{"compound": "triclinic AuLiAs₂I₈", "space_group": "#2", "method": "r2SCAN", "volume per atom [A^3/atom]": 38}
{"compound": "orthorhombic ThSrCsF₇", "space_group": "#44", "method": "HSE06", "volume per atom [A^3/atom]": 20}
{"compound": "trigonal Zn₂CaP₂", "space_group": "#164", "method": "PET-OMat-S (machine-learned potential)", "volume per atom [A^3/atom]": 19, "measured": "volume = 19.31 Å³/atom (diffraction)"}
{"compound": "baddeleyite-type TiO2", "space_group": "P21/c", "method": "PBEsol", "volume per atom [A^3/atom]": 10, "measured": "volume = 8.68 Å³/atom (diffraction)"}
{"compound": "half-Heusler TiPtGe", "space_group": "F-43m", "system": "at 12 GPa", "method": "r²SCAN+SOC", "volume per atom [A^3/atom]": 16}
{"compound": "hexagonal columbium carbide", "space_group": "#187", "method": "SevenNet-l3i5 (machine-learned potential)", "volume per atom [A^3/atom]": 12, "measured": "NbC (Fm-3m): volume = 11.16 Å³/atom (diffraction)"}
{"compound": "tetragonal zirconium titanate", "space_group": "#119", "system": "biaxially strained by +1.6% in the (001) plane", "method": "PET-OMAD-S (machine-learned potential)", "volume per atom [A^3/atom]": 13}
{"compound": "orthorhombic GaPdSr", "space_group": "#62", "method": "r2SCAN", "volume per atom [A^3/atom]": 22}
{"compound": "monoclinic lutetium orthoborate", "space_group": "#12", "method": "r2SCAN", "volume per atom [A^3/atom]": 13, "measured": "LuBO3 (R-3c): volume = 11.31 Å³/atom (diffraction)"}
{"compound": "zinc-blende beryllium selenide", "system": "-1.2% uniaxial deformation along [110]", "method": "SCAN", "volume per atom [A^3/atom]": 17}
{"compound": "hexagonal TlPdTb", "space_group": "#189", "method": "PBE", "volume per atom [A^3/atom]": 23, "measured": "volume = 21.80 Å³/atom (diffraction)"}
{"compound": "tetragonal Zn₂SrP₂", "space_group": "#139", "method": "r2SCAN", "volume per atom [A^3/atom]": 20}